First-principles data

Pnma Co2Si(101) on P21/m ZrSe3(001)
functional: r²SCAN+rVV10 with HSE06 band edges
remark: this method failed a lab check: a barrier's change between two metals on one substrate
n-SBH: 0.09 eV
p-SBH: 0.86 eV

InGa4AlN6 [P3m1]
functional: r²SCAN
static relative permittivity: 10.2

melilite-type Nd2Be2SiO7
functional: r²SCAN
electron effective mass: 0.86 m_e

ZrMo2O8 [C2/m], Se substituting for O (site 3 of 3), 1 in 48
functional: r²SCAN+rVV10
mean nearest-neighbor distance dNN of the dopant site: 2.316 Å

Hf2Al3Si2 [C2/m]
functional: r²SCAN
orbital-resolved DOS at EF for Hf 5d (eV⁻¹ per Hf atom): 0.70
orbital-resolved DOS at EF for Al 3p (eV⁻¹ per Al atom): 0.18
orbital-resolved DOS at EF for Si 3p (eV⁻¹ per Si atom): 0.13

Ti4SnPN2 [P-6m2]
functional: r²SCAN
formation energy: -1.37 eV atom⁻¹

AlAs0.5625Sb0.4375/In0.3125Al0.375Ga0.3125As0.6875Sb0.3125 heterostructure, (001) orientation, at the in-plane lattice constant of AlAs0.5625Sb0.4375
functional: HSE06 + spin-orbit coupling
conduction band offset ΔEc (positive if lower in AlAs0.5625Sb0.4375): -0.322 eV
valence band offset ΔEv (positive if lower in In0.3125Al0.375Ga0.3125As0.6875Sb0.3125): -0.266 eV
calculated energy gap of AlAs0.5625Sb0.4375: 1.554 eV
calculated energy gap of In0.3125Al0.375Ga0.3125As0.6875Sb0.3125: 0.965 eV

Mg5VO6 [C2/m]
functional: HSE
calculated bandgap: 3.04 eV

Mg3Ti2O7 [Cmc21]
functional: r²SCAN
remark: signs depend on the cell's orientation
linear EO (Pockels) coefficient r33: 28.9 pm/V
linear EO (Pockels) coefficient r42: 14.1 pm/V
linear EO (Pockels) coefficient r23: 11.0 pm/V
linear EO (Pockels) coefficient r13: 4.89 pm/V
linear EO (Pockels) coefficient r51: 0.81 pm/V

monoclinic HfO2 [P21/c], Ca on Hf's site next to S on O's site
functional: HSE
metastable charge-state transition level (0/-) referenced to the VBM: 3.20 eV
metastable charge-state transition level (0/-) under the CBM: 2.49 eV
metastable charge-state transition level (-/2-) referenced to the VBM: 2.23 eV
metastable charge-state transition level (-/2-) under the CBM: 3.45 eV

NbV3O8 [Cm], temp. 600 K
functional: r²SCAN+U
cutoff frequency for 50% of the phonon heat transport: 74 cm⁻¹
cutoff frequency for 90% of the phonon heat transport: 288 cm⁻¹

La2ScRh4Si3 [P-4m2]
functional: r²SCAN
orbital-resolved DOS at EF for La 5d (eV⁻¹ per La atom): 0.65
orbital-resolved DOS at EF for La 4f (eV⁻¹ per La atom): 0.081
orbital-resolved DOS at EF for Sc 3d (eV⁻¹ per Sc atom): 0.60
orbital-resolved DOS at EF for Rh 4d (eV⁻¹ per Rh atom): 0.34
orbital-resolved DOS at EF for Si 3p (eV⁻¹ per Si atom): 0.38

K2PbCr2O8 [R-3m]
functional: r²SCAN
average Bader charge of K: 0.88 e
average Bader charge of Pb: 1.59 e
average Bader charge of Cr: 2.17 e
average Bader charge of O: -0.96 e

ordered Mg0.5Zn0.5O [I41/amd], under biaxial strain of -2.25% in the (001) plane, other dimensions fixed
functional: r²SCAN
calculated bandgap: 2.70 eV
observed: Mg0.5Zn0.5O (alloy, P63mc): band gap 4.5 eV (film)

Hg2CdSe3 [Cc]
functional: r²SCAN+rVV10
C11: 75.7 GPa
C12: 44.4 GPa
C13: 40.1 GPa
C22: 75.8 GPa
C23: 40.1 GPa
C33: 80.5 GPa

ZnYAl4 [Immm]
functional: GGA-PBEsol
polycrystalline longitudinal elastic wave velocity vl: 5.621 km/s
S-wave velocity of the polycrystalline material: 3.034 km/s
elastic-constant Debye temperature TD: 381.6 K